DFT results

AgCrHfS4 (Imma) | r2SCAN shifted to the HSE06 gap | computed absorption edge offset above Eg: 0.12 eV | photon energy hν at the 10 per micron onset of direct absorption: 2.38 eV | coefficient of direct absorption for 589 nm light: 4.9 per μm | photovoltaic efficiency limit of a 0.5 μm film from direct optical transitions: 26.0 %
Fr2RbF3 (Immm) | DFT (r2SCAN) | average Bader charge of Fr: 0.90 e | average Bader charge of Rb: 0.89 e | average Bader charge of F: -0.90 e
Na2PuTiSe4 (P2/m) | DFT (r2SCAN) | magnetic polarization J: 0.37 T | Fermi-level spin polarization: 100 %
YCoGe (0 0 1) surface (Pnma), top layer Y, then Ge | DFT (r2SCAN) | outward displacement of the outermost Y atoms relative to the slab centre: -0.10 angstrom
LiNbO3-type lithium metatantalate, 1s core orbital of oxygen | hybrid DFT (HSE06) | binding energy relative to the valence band maximum: 526.26 eV
SrPd6SiAs3 (P-6m2) | DFT (r2SCAN) | Im ε_inter at ħω = 3 eV: 9.9 | Im ε_inter at ħω = 5 eV: 6.7
Ca2CeN2 (R-3m) | r2SCAN+rVV10 | magnetic moment per atom: 0.13 Bohr magnetons per atom
MgCo2Ga (P4/mmm) | DFT (r2SCAN) (remark: With all its spins parallel, the crystal lies 54 meV per spin above this order in r2SCAN, which is far less than in the model. So its spins don't follow the model, and none of these values can be relied on) | ΘCW: -956 K
BaSbTeO6 (P312) | DFT (r2SCAN) | bare plasma frequency ωpl: 1.19 eV | RMS Fermi velocity: 1.51 ×10⁵ m/s | ρλ: 67.1 ×10⁻¹⁶ Ω m² | plasma frequency along the direction where it is lowest: 0.51 eV | largest principal plasma frequency: 1.41 eV | product of bulk resistivity and mean free path (ρ0λ) along the optimal axis: 47.5 ×10⁻¹⁶ Ω m²
RbGe3TaO9 (P-6c2), neutral Ge vacancy, germanium chemical potential at its upper limit | DFT (r2SCAN) | total moment difference (final − initial): 0.0 μB
Hf5C4O (C2/m) | DFT (r2SCAN) | CIELAB lightness: 62 | redness (a*): 3 | b* (CIELAB color): -2 | C*ab: 3
Ti3Ni2IrGa3 (P-62m) | DFT (r2SCAN) | Fermi-level density of states g(EF) in the presence of SOC: 0.42 per eV per atom
VPd3 (P6_3/mmc) | DFT (r2SCAN) (remark: metallic, and in good metals electrons carry most of the heat) | Pugh ratio (K/G): 3.04 | compressional wave velocity: 5.03 km/s | transverse elastic wave velocity vt: 2.41 km/s | vm: 2.71 km/s | Debye temperature (ΘD): 330 K | minimum lattice thermal conductivity κ_min: 0.92 W m-1 K-1 [expt.: VPd3 (I4/mmm): longitudinal speed of sound 5.14 km/s (by ultrasonic measurement, on a polycrystal), transverse speed of sound 2.664 km/s (polycrystal, ultrasonic)]
Ag3SnP7 (P21/m) | r2SCAN with spin–orbit coupling (remark: The undoped crystal's own electrons and holes change the coefficient by 10 μV/K or more up to 10¹⁸ per cm³ at 600 K and up to 10¹⁹ at 900 K, and the second set's often at heavier doping and lower temperature too. Those values hang on the gap, and on giving electrons and holes the same relaxation time. r2SCAN usually makes a gap too narrow. HSE06 gives these bands a gap of 1.09 eV) | undoped electrical conductivity over relaxation time at 600 K: 0.0082 ×10¹⁸ per Ω m s | undoped electrical conductivity over relaxation time at 900 K: 0.15 ×10¹⁸ per Ω m s
MnV3S8 (P63mc) | DFT (r2SCAN) | root-mean-square displacement of Mn along one axis at 0 K: 0.043 angstrom | root-mean-square displacement of V along one axis at 0 K: 0.046 angstrom | root-mean-square displacement of S along one axis at 0 K: 0.051 angstrom
lithium yttrium borohydride (P-42m), valence-band holes | r2SCAN with spin–orbit coupling | 600 K Seebeck coefficient when doped to 1e+18 carriers per cubic centimeter: 755 uV/K | 600 K Seebeck coefficient when doped to 1e+19 carriers per cubic centimeter: 556 uV/K | 600 K Seebeck coefficient when doped to 1e+20 carriers per cubic centimeter: 359 uV/K | 600 K Seebeck coefficient when doped to 1e+21 carriers per cubic centimeter: 169 uV/K
Gd2LuSbO7 (Imma), Mössbauer signal from 121Sb nuclei | DFT (r2SCAN) | isomer shift (IS) at the Sb site relative to InSb: 8.22 mm/s | nuclear quadrupole coupling constant of antimony: -4.53 mm/s | EFG Vzz (Sb): 10.3 ×10²¹ V/m² | electric field gradient asymmetry η at the antimony nucleus: 0.39
MgZnS2 (Cm) | DFT (r2SCAN) | single-crystal elastic constant C46: 8.9 GPa
Ca2NiMnO6 (P312) | r2SCAN+U | EFG Vzz (Ni): 1.38 ×10²¹ V/m² | electric field gradient asymmetry η at the nickel nucleus: 0.00 | Ni quadrupolar coupling magnitude: 5.40 MHz | highest ν_NQR(Ni): 2.70 MHz | EFG Vzz (Mn): -1.72 ×10²¹ V/m² | electric field gradient asymmetry η at the manganese nucleus: 0.00
Ti3SnC2 MAX phase | DFT (r2SCAN) | Drude plasma frequency: 4.0 eV | RMS Fermi speed: 0.48 ×10⁶ m/s | Fermi-level density of states g(EF) summed over spin: 0.36 per eV per atom | electron-phonon coupling strength: 0.25 | transport electron-phonon coupling constant: 0.28 | median phonon energy weighted by α_tr²F(ω)/ω: 32 meV
chalcopyrite CuAlSe2 (I-42d) | r2SCAN+D3(BJ)-ATM | formation energy from the elements: -0.74 eV/atom
C17H19NO2 (P2_1) | r2SCAN+rVV10 | shear elastic modulus: 5.8 GPa | modulus of elasticity: 15.0 GPa | Poisson's ratio (μ): 0.29 | density: 1.38 g/cc | bulk modulus of elasticity: 11.9 GPa | elastic anisotropy index Aᵁ: 1.0
C18H26N4O10S2 (P-1) | r2SCAN+rVV10 | electron m* at 24° relative to the a axis: 3.6 m_0 | electron effective mass me* at 12° to [10−1]: 5.2 m_0 | me* at 3° from the (010) plane normal: 31 m_0
Bi7Ta3O18 (P1), electrons | r2SCAN with spin–orbit coupling | peak relaxation-time-normalized power factor at 300 K: 3.9 ×10¹⁰ W/(m K² s) | peak relaxation-time-normalized power factor at 600 K: 5.7 ×10¹⁰ W/(m K² s) | peak relaxation-time-normalized power factor at 900 K: 5.8 ×10¹⁰ W/(m K² s)
scandium(III) sulfate (R-3c) | DFT (r2SCAN) | effective mass of electrons in the (001) plane: 12 m_0 | effective mass of electrons along the crystallographic c axis: 6.2 m_0
NbGa3(112) on top of Bi2O3(010) | r2SCAN+rVV10 (remark: this method failed a lab check: work of separation) | work of separation: 0.919 J m-2
Cr2IrB2 (Cmcm) | DFT (r2SCAN) | formation energy from the elements: -0.37 eV/atom
YAlCO (P63mc) | DFT (r2SCAN) | VB1–VB2 splitting: 0.00 eV
Cu2ZnO4 (R3m), Al at the Zn position (6-fold site), 1 of 4 replaced | DFT (LDA) | N(E) within ~0.4 eV of EF: 0.769 states/eV per atom
Zr2TaRu6Zn3 (Cmmm) | AM05 (remark: doubtful: it includes the strain energy of another functional's geometry) | formation energy from the elements: -0.25 eV/atom
Fe3V2W(PO4)6 (R3) | hybrid DFT (HSE06) | largest magnitude of the magnetisation integrated over one Fe-centred atomic sphere: 4.05 μB | largest magnitude of the magnetisation integrated over one V-centred atomic sphere: 2.28 μB | largest magnitude of the magnetisation integrated over one W-centred atomic sphere: 0.41 μB
pseudowollastonite-type barium metagermanate (C2/c), evaluated at temperature T = 600 K | DFT (r2SCAN) | frequency below which phonons contribute 50% of κL in 100 nm grains: 45 cm⁻¹ | frequency below which phonons contribute 90% of κL in 100 nm grains: 141 cm⁻¹